Computed values

We ran r2SCAN+rVV10 on Na2Ag2CaCl6 (No. 12) and found that its atomic volume is 23.2 A^3/atom.
We ran DFT-r2SCAN on Ag2ZrIn (No. 99) and found that its atomic volume is 19.7 A^3/atom.
We ran rev-vdW-DF2 on YNbGe (P4/nmm) and found that its atomic volume is 21.0 A^3/atom.
When RbCaGeBr5 (No. 15) is calculated with r2SCAN+rVV10, the atomic volume is 35.3 A^3/atom.
When Ba3Cr2O8 (R-3m) is calculated with RPBE, the atomic volume is 16.9 A^3/atom. Measurements on it find a volume of 15.74 Å³/atom (diffraction).
When Zr3Cu2 (I4/mmm) (at 4 GPa) is calculated with r2SCAN+SOC, the atomic volume is 17.9 A^3/atom.
We ran DFT-r2SCAN on NbCu4 (No. 12) and found that its atomic volume is 12.9 A^3/atom.
We ran optB86b-vdW on PdNiB2 (No. 31) and found that its atomic volume is 9.3 A^3/atom.
When Ca2ScTaO6 (No. 11) is calculated with DFT-r2SCAN, the atomic volume is 12.2 A^3/atom.
We ran DFT-PBEsol on Ca2HfO4 (No. 139) and found that its atomic volume is 14.0 A^3/atom.
When MgTiPd4 (No. 65) is calculated with DFT-HSE06, the atomic volume is 15.3 A^3/atom.
When MgPuF5 (No. 15) is calculated with r2SCAN+U, the atomic volume is 15.3 A^3/atom.